r²SCAN gives SrEu(CN$_2$)Br$_2$ (Cm, monoclinic) an energy above hull of 1 meV/atom, a cohesive energy of 5.00 eV/atom and a density of 4.59 g/cm³. r²SCAN gives BaSn3O4 (P-62c) (remark: signs depend on the cell's orientation) a piezoelectric strain coefficient (d11) of -7.6 pC/N. r2SCAN+rVV10 gives Ba$_3$Ta$_2$S$_7$ (I4/mmm, tetragonal) a volume of 24 Å³/atom. r2SCAN+rVV10 predicts that AsF5 (I4/m) has an energy above hull of 25 meV/atom, a cohesive energy of 3.47 eV/atom and a density of 3.87 g/cm³. r2SCAN+rVV10 gives Cs$_3$AuHF (P2$_1$/m, monoclinic) a nearest neighbours (Cs–F) of 2.83 Å, a nearest neighbours (Cs–H) of 3.18 Å and a nearest neighbours (Cs–Au) of 3.59 Å. r²SCAN predicts that BaPtIn$_2$Ge (I4mm, tetragonal) has a states at the Fermi level per eV per atom of its element (Ba 5d) of 0.40, a states at the Fermi level per eV per atom of its element (Pt 5d) of 0.24, a states at the Fermi level per eV per atom of its element (In 5s) of 0.097, a states at the Fermi level per eV per atom of its element (In 5p) of 0.33, a states at the Fermi level per eV per atom of its element (Ge 4s) of 0.029 and a states at the Fermi level per eV per atom of its element (Ge 4p) of 0.40. RPBE predicts that the (112) surface plane of Ag$_8$Zn$_2$Ga (C2/m, monoclinic) has an adsorption energy of whole O2 in RPBE of -0.86 eV. r²SCAN predicts that a-(SiO$_2$)$_{0.74}$(BaO)$_{0.26}$ (remark: a learned potential made the glass) has a static dielectric constant of 6.953. r²SCAN gives the random-alloy phase of V$_{0.5}$Lu$_{0.5}$B$_2$ (P6/mmm, hexagonal) a mixing energy of 48.1 meV/atom, an interaction parameter of 0.577 eV per shared site, a density of 8.00 g/cm³ and a volume above Vegard's law of -0.4 %. r²SCAN predicts that La3RuAl3Sn2 (P-62m) has a colour CIELAB (L*) of 76, a colour CIELAB (a*) of -1, a colour CIELAB (b*) of -1 and a colour CIELAB (C*) of 2. r²SCAN predicts that Ta4NbSn2 (R-3m) has an electrons per atom (filled shells, Sn 5p) of 2.9 and a band centre from the Fermi level (filled shells, Sn 5p) of -3.77 eV. r²SCAN gives ordered Sn$_{0.4}$Si$_{0.4}$Ge$_{0.2}$ (Cm, monoclinic) a density of 4.678 g/cm³, a mean distance to the nearest neighbour of 2.472 Å, a lattice constant a of 21.60 Å, a lattice constant b of 4.200 Å, a lattice constant c of 5.956 Å and a β of the conventional cell of 105.8 °. r²SCAN predicts that NbCoIr$_2$ (Amm2, orthorhombic) has a states at the Fermi level per eV per atom of its element (Nb 4d) of 0.22, a states at the Fermi level per eV per atom of its element (Co 3d) of 0.48 and a states at the Fermi level per eV per atom of its element (Ir 5d) of 0.35. MS-B86bl gives rock-salt lanthanum phosphide (Fm-3m, cubic) a volume of 28 Å³/atom. In experiments on it, the volume is 27.34 Å³/atom (diffraction). HSE06 + spin-orbit coupling gives electron transport in hexagonal BaSnSi3O9 (P-6c2) a Seebeck coefficient at 900 K (doping 1e+18 per cm³) of -550 μV/K, a Seebeck coefficient at 900 K (doping 1e+19 per cm³) of -353 μV/K and a Seebeck coefficient at 900 K (doping 1e+20 per cm³) of -170 μV/K. r²SCAN predicts that Sc$_5$Pd$_4$Ge$_6$ (Immm, orthorhombic) has a colour CIELAB (L*) of 76, a colour CIELAB (a*) of 0.00, a colour CIELAB (b*) of 2 and a colour CIELAB (C*) of 3. r²SCAN gives Y5SnS4 (I4/m) a states at the Fermi level per eV per atom of its element (Y 4d) of 0.57, a states at the Fermi level per eV per atom of its element (Sn 5s) of 0.006, a states at the Fermi level per eV per atom of its element (Sn 5p) of 0.20 and a states at the Fermi level per eV per atom of its element (S 3p) of 0.063. r2SCAN+rVV10 gives ordered LaTe$_{0.75}$S$_{0.25}$ (Cmmm, orthorhombic) a mean Bader charge (La) of 1.49 e, a mean Bader charge (Te) of -1.43 e and a mean Bader charge (S) of -1.67 e. r2SCAN+rVV10 with the gap of HSE06, with independent particles predicts that Cs$_2$ZnSnTe$_4$ (I-42m, tetragonal) has a film's extinction coefficient k at 365 nm of 0.55 and a film's refractive index n at 365 nm of 2.67. WC gives ScInN2 (P3m1) (-2.4% uniaxial strain along [0001]) a mean electron mass of 0.19 m_e. r2SCAN + spin-orbit coupling gives electrons in WSe2 (P-6m2) (remark: The undoped crystal's own electrons and holes change the coefficient by 10 μV/K or more up to 10¹⁸ per cm³ at 900 K, and the second set's often at heavier doping and lower temperature too. Those values hang on the gap, and on giving electrons and holes the same relaxation time. r2SCAN usually makes a gap too narrow. HSE06 gives these bands a gap of 1.42 eV) a Seebeck coefficient at 300 K (doping 1e+18 per cm³) of -516 μV/K, a Seebeck coefficient at 300 K (doping 1e+19 per cm³) of -320 μV/K, a Seebeck coefficient at 300 K (doping 1e+20 per cm³) of -153 μV/K and a Seebeck coefficient at 300 K (doping 1e+21 per cm³) of -70 μV/K. r²SCAN predicts that CaGaSbO$_5$ (C2/c, monoclinic) has an energy above hull of 0.0 meV/atom, a cohesive energy of 4.98 eV/atom, a density of 5.07 g/cm³ and a formation energy with spin-orbit coupling of -2.269 eV/atom. r2SCAN+rVV10 predicts that MnZrSe$_3$ (P2$_1$/m, monoclinic) has a bulk over shear modulus of 1.94, a longitudinal sound speed of 3.91 km/s, a transverse sound speed of 2.16 km/s, a mean sound speed of 2.40 km/s, a Debye temperature of 251 K and a minimum lattice thermal conductivity of 0.56 W/(m K). HSE gives rhombohedral perovskite lanthanum gallate (P = 5 GPa) a theoretical band gap of 5.8 eV. Measurements on LaGaO3 (orthorhombic perovskite, Pnma) at ambient pressure find a band gap of 4.4 eV. r²SCAN predicts that Pt$_2$Sb (Cmc2$_1$, orthorhombic) has a plasma frequency of 4.79 eV, a rms Fermi velocity of 6.05 ×10⁵ m/s, a resistivity times mean free path of 14.1 ×10⁻¹⁶ Ω m², a lowest plasma frequency of 3.89 eV, a highest plasma frequency of 5.39 eV and a resistivity times mean free path along best axis of 10.8 ×10⁻¹⁶ Ω m². r2SCAN+rVV10 predicts that Tl$_2$Cu$_2$GeTe$_4$ (Fmm2, orthorhombic) has a reflectance (450 nm) of 41 %, a reflectance (550 nm) of 41 %, a reflectance (633 nm) of 41 % and a reflectance (650 nm) of 42 %. r2SCAN+rVV10 gives a-(SrO)$_{0.471}$(Al$_2$O$_3$)$_{0.176}$(SiO$_2$)$_{0.353}$ (remark: a learned potential made the glass; this method failed its lab check; its conductivities tend to be low) a Allen-Feldman thermal conductivity (600 K) of 0.764 W/(m K). r2SCAN+rVV10 predicts that Bi$_8$MoAs$_7$S$_{24}$ (P1, triclinic) has a density of 5.36 g/cm³, an energy above competing phases of 89 meV/atom and a cohesive energy of 3.33 eV/atom. r2SCAN+rVV10 gives KScGeCl6 (P-31c) an electron density of states mass of 36 m_e, an effective density of conduction states at 300 K of 5.4e+21 per cm³, a distance to the next conduction band of 0.00 eV, a hole mass of 17 m_e, a hole density of states mass of 22 m_e and an effective density of valence states at 300 K of 2.6e+21 per cm³. r2SCAN+D3(BJ) predicts that C$_{30}$H$_{15}$IN$_9$ (P1, triclinic) has a largest spin moment on one atom of 0.092 μB. r²SCAN gives FeCu4 (R-3m) a states at the Fermi level of 0.44 per eV per atom. r²SCAN predicts that Y$_2$ZrCo (Pnma, orthorhombic) has a plasma frequency of 2.03 eV, a rms Fermi velocity of 1.87 ×10⁵ m/s, a resistivity times mean free path of 24.1 ×10⁻¹⁶ Ω m², a lowest plasma frequency of 1.90 eV, a highest plasma frequency of 2.26 eV and a resistivity times mean free path along best axis of 19.6 ×10⁻¹⁶ Ω m².